Compound	Space group	System	Theory	Remark	Calculated band gap [eV]	experiment
C<sub>9</sub>H<sub>13</sub>NO<sub>3</sub>S<sub>2</sub>	Pmn2<sub>1</sub>, no. 31	-	DFT-HSE06	-	4.5	-
Hf<sub>3</sub>Ti<sub>3</sub>Ge<sub>2</sub>Si(10-10) surface	P-62m, no. 189	film 18.1 angstroms in thickness	DFT-r2SCAN	-	0.0	-
NbNO	I41md	-	PBE0	-	2.8	NbNO (P21/c): band gap = 2.1 eV (film)
K<sub>2</sub>MnSe<sub>2</sub>S	P-1, no. 2	-	DFT-HSE06	-	0.9	-
Sr2ScSbO6	P21/c	-	DFT-HSE06	-	5.7	-
HfZrNi	Cm, no. 8	-	DFT-r2SCAN	-	0.0	-
Bi<sub>3</sub>IrS<sub>6</sub>	P2<sub>1</sub>/m, no. 11	-	DFT-HSE06	-	1.4	-
AgCoF5	C2/m	-	DFT-HSE06	-	2.8	-
BaCaGeS₄	P2₁/m, monoclinic	-	rev-vdW-DF2	-	2.2	-
NaLuCl<sub>4</sub>	Pbcn, no. 60	-	DFT-HSE06	-	6.5	-
SrDySi<sub>4</sub>N<sub>7</sub>	P6<sub>3</sub>mc, no. 186	-	DFT-HSE06	4f levels left out	4.2	-
Na<sub>2</sub>MnSiO<sub>4</sub>(CO<sub>3</sub>)	P2<sub>1</sub>/m, no. 11	-	DFT-HSE06	-	3.4	-
Sc<sub>2</sub>GaAl<sub>2</sub>N<sub>5</sub>	R-3m, no. 166	-	r2SCAN0	-	2.7	-
C40 CrSi2	P6222	-	revM11	-	6.1	band gap = 0.35 eV
ZnS2	Pnnm	-	DFT-HSE06	-	2.1	ZnS2 (Pa-3): band gap = 2.7 eV
tetragonal rubidium hexabromotellurate	-	-	DFT-HSE06	-	2.5	Rb2TeBr6 (Fm-3m): band gap = 2.19 eV (experimental optical value tabulated in a review)